Cs4Ca3Cl10 (I4/mmm)
functional: r2SCAN+rVV10
E_above_hull: 1 meV atom⁻¹
E_coh: 3.99 eV atom⁻¹
density: 3.03 g/cm3

CuGa3As2Se2 (P-4m2), T/K = 600
functional: DFT-r2SCAN
wavenumber below which vibrational modes carry 50% of the heat current: 38 cm⁻¹
wavenumber below which vibrational modes carry 90% of the heat current: 96 cm⁻¹

Au2F5 (P-1)
functional: DFT-r2SCAN
shortest Au–F bond length: 1.91 Å

CuP2S6 (C2/c)
functional: DFT-r2SCAN
V/N: 21.3 A^3/atom

MnFePt4Ni4 (P2/m)
functional: r2SCAN+rVV10
remark: not the ground state
formation energy per atom: -0.05 eV atom⁻¹

HfGa2 (P6/mmm)
functional: SevenNet-0 (machine-learned potential)
remark: doubtful: it relaxed to a cell whose proportions differ from the given one's by over 8%
V/N: 17.7 A^3/atom
lab value: HfGa2 (I41/amd): volume 17.36 Å³/atom (diffraction)

BaSi6N8 (Imm2)
functional: DFT-r2SCAN
B/G: 1.49
longitudinal elastic wave velocity (v_l): 9.17 km/s
transverse sound velocity: 5.45 km/s
average sound velocity: 6.04 km/s
Debye temperature: 786 K
minimum lattice thermal conductivity: 2.1 W/m-K

SrCu2Zn (R-3m)
functional: DFT-r2SCAN
G-modulus: 24.0 GPa
Young's modulus of elasticity: 63.2 GPa
Poisson's ratio (μ): 0.31
density: 5.65 g/cm3
bulk modulus B: 54.5 GPa
elastic anisotropy index Aᵁ: 2.0